Simulation summary

r²SCAN gives Ag5Sn3 in Cmcm a calculated energy band gap of 0.00 eV.
HSE predicts that orthorhombic LiSi<sub>2</sub>BO<sub>6</sub> in Ibam has a calculated energy band gap of 7.23 eV.
r²SCAN gives hexagonal Ta<sub>2</sub>Ge in P-62m a calculated energy band gap of 0.00 eV. In experiments on Ta2Ge (phase not stated), the band gap is 0 eV (a metal, no gap).
HSE predicts that K2CdNpSe4 in P2/m has a calculated energy band gap of 1.71 eV.
HSE gives triclinic C<sub>6</sub>H<sub>6</sub>N<sub>2</sub>O<sub>3</sub> in P-1 a calculated energy band gap of 4.40 eV.
HSE predicts that Hg2Cd4S3Se3 in P3m1 (on the lattice of Hg2Zn4S3Se3) has a calculated energy band gap of 1.21 eV.
HSE predicts that tetragonal GaNaTe2 in I-42d, #122 has a calculated energy band gap of 2.31 eV.
HSE gives orthorhombic ZnCe<sub>2</sub>SrN<sub>4</sub> in Cmcm a calculated energy band gap of 2.28 eV.
TM predicts that trigonal Ti<sub>2</sub>N<sub>2</sub>Se in P-3m1 has a calculated energy band gap of 0.00 eV.
r2SCAN+U gives monoclinic Pu<sub>3</sub>GaRb<sub>2</sub>O<sub>12</sub> in C2/m a calculated energy band gap of 1.31 eV.
HSE predicts that triclinic Sc<sub>2</sub>MgSeS<sub>2</sub>Te in P1 has a calculated energy band gap of 2.51 eV.
LDA predicts that trigonal Sn<sub>6</sub>AgNi in P3 has a calculated energy band gap of 0.00 eV.
r²SCAN gives Sc2PdCu2 in I4/mmm a calculated energy band gap of 0.00 eV.
HSE06+D3 gives trigonal ZrSe<sub>2</sub>O<sub>6</sub> in P-3m1 (under biaxial strain of +1.5% in the (0001) plane) (remark: doubtful: it relaxed to a cell whose proportions differ from the given one's by over 8%) a calculated energy band gap of 5.47 eV.
r²SCAN gives TiCuAl in Imma a calculated energy band gap of 0.00 eV.
HSE predicts that orthorhombic NpMnAgS<sub>4</sub> in Imma has a calculated energy band gap of 0.00 eV.
HSE gives cobalt metasilicate orthopyroxene a calculated energy band gap of 4.28 eV.
HSE gives tetragonal Pd<sub>4</sub>AlHfCd<sub>2</sub> in P4/nmm (periodic 2/2 multilayer) a calculated energy band gap of 0.00 eV.
HSE gives CaCdO2 in P4/mmm a calculated energy band gap of 1.79 eV. In the lab, Cd0.5Ca0.5O (alloy, Fm-3m) shows an optical gap of 2.83 eV.
r2SCANh predicts that monoclinic In<sub>2</sub>Te<sub>2</sub>S<sub>3</sub> in C2/m has a calculated energy band gap of 1.14 eV.
GGA-PBEsol gives tetragonal Al<sub>4</sub>NiCuRh<sub>6</sub> in I4/mmm (under biaxial strain of -2.25% in the (100) plane) a calculated energy band gap of 0.00 eV.
HSE predicts that post-perovskite MgGeO3 in Cmcm (-1% biaxial strain in the (010) plane) has a calculated energy band gap of 4.93 eV. As measured, unstrained MgGeO3 (Pbca) has an optical gap of 5.68 eV (polycrystal, 295 K, diffuse reflectance).
HSE predicts that Sr2MgRuO6 in R-3 has a calculated energy band gap of 0.52 eV.
r²SCAN gives SrCa5P3At3 in Cm a calculated energy band gap of 2.08 eV.
r²SCAN gives tetragonal ordered Ta<sub>2.5</sub>Nb<sub>0.5</sub>IrNi<sub>2</sub> in I4/mmm a calculated energy band gap of 0.00 eV.
HSE gives rhombohedral barium calcium tungstate in R-3 a calculated energy band gap of 4.36 eV. When Ba2CaWO6 (I4/m) is measured, the optical gap is 3.6 eV (at room temperature, from the onset of optical absorption).
HSE gives ZrNb2Te6 in C2/m a calculated energy band gap of 0.00 eV.
r2SCAN+rVV10 gives triclinic C<sub>12</sub>H<sub>12</sub>AgCuN<sub>3</sub>O<sub>7</sub> in P-1 a calculated energy band gap of 1.62 eV.
r²SCAN predicts that hexagonal Ba<sub>3</sub>Si<sub>5</sub> in P-62m has a calculated energy band gap of 0.00 eV.
HISS gives trigonal CuLaS<sub>2</sub> in P3m1 (shear strain of +0.75% between the [0001] and [1-100] directions) a calculated energy band gap of 3.12 eV.
HSE gives Dy3NTe3 in P21/c (remark: 4f levels left out) a calculated energy band gap of 1.74 eV.
HSE gives cubic AgPtNb<sub>6</sub> in Pm-3 a calculated energy band gap of 0.00 eV.